First-principles data

Q: What does r2SCAN+U give for Ag2Co2F7 in I41/amd?
A: The calculated Eg is 0.00 eV.

Task: estimate the HSE06 hybrid DFT result for a random alloy of AgIn0.65Al0.35Te2 in I-42d.
Answer: calculated Eg 1.32 eV

Task: estimate the r2SCAN meta-GGA result for Ag5Ga in C2/m.
Answer: calculated Eg 0.00 eV

Task: estimate the r2SCAN meta-GGA result for L12 Pt3In in Pm-3m.
Answer: calculated Eg 0.00 eV
In experiments on it, the band gap is 0 eV (Cu3Au type, a metal, no gap).

Task: estimate the HSE06 hybrid DFT result for GdAg24AlRh6F48 in P1.
Answer: calculated Eg 2.77 eV

Task: estimate the HSE06 hybrid DFT result for Rb3KMo2O8 in P-3m1.
Answer: calculated Eg 6.14 eV

Task: estimate the G0W0@PBE result for CsCl-type TlCl (r2SCAN+rVV10 optimized structure).
Answer: calculated Eg 3.32 eV
When TlCl (Pm-3m) is measured, the band gap is 3.2 eV (single crystal, luminescence excitation spectra).

Task: estimate the HISS result for Sc2Rh4Ag2B in I4/mmm.
Answer: calculated Eg 0.00 eV

Task: estimate the PBE0-1/3 result for murdochite-type Mg6MnO8 (ε_[001] = +0.5%, uniaxial).
Answer: calculated Eg 5.79 eV

Task: estimate the HSE06 hybrid DFT result for LaPdF7 in P2_1/c.
Answer: calculated Eg 4.32 eV

Q: What does r2SCAN meta-GGA give for Ca2Cu3Al2 in C2/m?
A: The calculated Eg is 0.00 eV.

Task: estimate the HSE06 hybrid DFT result for Fr2Cd2S3 in C2/m.
Answer: calculated Eg 2.24 eV

Task: estimate the DFT (PBEsol) result for IrRh3 in Pm-3m.
Answer: calculated Eg 0.00 eV

Q: What does r2SCAN+rVV10 give for C2H3KN10O3 in P2_1/c?
A: The calculated Eg is 3.43 eV.

Task: estimate the HSE06 hybrid DFT result for RbPdPSe4 in I4/mcm.
Answer: calculated Eg 2.15 eV

Task: estimate the HSE06 hybrid DFT result for Rb2KAlO3 in Cmme.
Answer: calculated Eg 4.44 eV

Q: What does HSE06 hybrid DFT give for Cu2HgSnSeS3 in Cm?
A: The calculated Eg is 0.62 eV.

Task: estimate the G0W0 with spin-orbit coupling result for Ba2Bi2O7 in Imma.
Answer: calculated Eg 1.73 eV

Q: What does GW (G0W0@r2SCAN) give for cubic GaN (start: r²SCAN)?
A: The calculated Eg is 3.32 eV.
When it is measured, the band gap is 3.3 eV (zincblende, extrapolated to 0 K).

Task: estimate the HSE06 hybrid DFT result for Cs2NaIrH6 in P-3m1.
Answer: calculated Eg 3.88 eV

Q: What does DFT (PBEsol) give for Al8P3Sb5 in P3m1 (fixed Ga8P3Sb5 cell) (remark: doubtful: the gap is so narrow that the bands may be crossed or inverted)?
A: The calculated Eg is 0.02 eV.

Q: What does HSE06 hybrid DFT give for chalcopyrite CdGeP2 in I-42d (-1.5% [001] uniaxial strain, lateral dimensions fixed)?
A: The calculated Eg is 1.76 eV.
When unstrained CdGeP2 (I-42d) is measured, the band gap is 1.8 eV (0 K).

Task: estimate the vdW-DF3-opt1 result for RuSn in Pm-3m.
Answer: calculated Eg 0.00 eV

Task: estimate the r2SCAN meta-GGA result for HfZrO2 in P321.
Answer: calculated Eg 0.00 eV